Simulation summary

| Formula | Symmetry | Case | Functional | Result | measured |
|---|---|---|---|---|---|
| TiNH | F-43m | - | HSE03 | calculated smallest direct gap 1.251 eV | - |
| SrGaPO | P3m1 | on the lattice of BaGaPO | GW (G₀W₀@r²SCAN) | calculated smallest direct gap 2.596 eV | - |
| chalcopyrite BeGeN2 | - | - | PBEsol+SOC | calculated smallest direct gap 3.175 eV | BeGeN2 (Pmc21): band gap = 4.9 eV (powder, diffuse reflectance) |
| CsRbTlBi | Imm2 | - | HISS | calculated smallest direct gap 0.904 eV | - |
| MgCN2 | - | (11-20) film, about 8 Å thick | HSE | calculated smallest direct gap 4.533 eV | - |
| layered perovskite distrontium titanate | - | applied [001]–[110] shear of +0.75% | HSE | calculated smallest direct gap 3.676 eV | - |
| cubic Na3Sb | Fm-3m | - | revM06 | calculated smallest direct gap 2.675 eV | Na3Sb (hexagonal, P63/mmc): band gap = 1.1 eV (n-type photocathode) |
| SrAu2O4 | I41/a | - | AM05 | calculated smallest direct gap 1.620 eV | - |
| Rb4SiCN4 | C2/m | keeping the K4SiCN4 lattice | HSE | calculated smallest direct gap 2.640 eV | - |
| CsPdCl3 | Ibam | (010) surface, 13.6 Å film | r²SCAN | calculated smallest direct gap 1.782 eV | - |
| caesium tin iodide (CsSnI3) | Cmcm | - | HSE | calculated smallest direct gap 2.518 eV | - |
| TlVF8 | Amm2 | uniaxial [001] strain of +2% | GW (G₀W₀@r²SCAN) | calculated smallest direct gap 4.895 eV | - |
| LiNa2BiBr6 | R3 | - | DD-PBE0 | calculated smallest direct gap 5.388 eV | - |
| BaSrInVO6 | F-43m | keeping the BaSrCoVO6 lattice | HSE | calculated smallest direct gap 3.691 eV | - |
| RaInO6I | P312 | - | HSE | calculated smallest direct gap 4.066 eV | - |
| PbSiO4 | Cmmm | - | revPBE0 | calculated smallest direct gap 2.438 eV | - |
| ordered Sc0.4Ga0.2Al0.4N | R-3m | keeping the Sc2InAl2N5 lattice | r²SCAN0 | calculated smallest direct gap 3.717 eV | - |
| Ta3O7F | Cmmm | - | r²SCAN+D3(BJ) | calculated smallest direct gap 3.459 eV | - |
| cubic zinc monoselenide | - | - | HSE | calculated smallest direct gap 2.432 eV | band gap = 2.7 eV (bulk) |
| RaB2H6 | R3m | - | HSE | calculated smallest direct gap 5.050 eV; hole mass (harmonic mean over directions) 1.204 m_e | - |
| CdZn4Se4Te | R3m | at 1 GPa | r²SCAN | calculated smallest direct gap 0.261 eV | - |
| r-boron nitride | R3m | at 1.5 gigapascals | DD-r²SCANH | calculated smallest direct gap 7.194 eV | BN (hexagonal (layered), P63/mmc): smallest direct gap = 6.42 eV (film, 300 K, photocurrent excitation spectroscopy) |
| C8H6O2 | P21/c | - | HSE06+D3 | calculated smallest direct gap 3.843 eV | - |
| Mg2BeTe3 | Cc | - | HSEsol+SOC | calculated smallest direct gap 3.133 eV; hole mass (harmonic mean over directions) 0.368 m_e | - |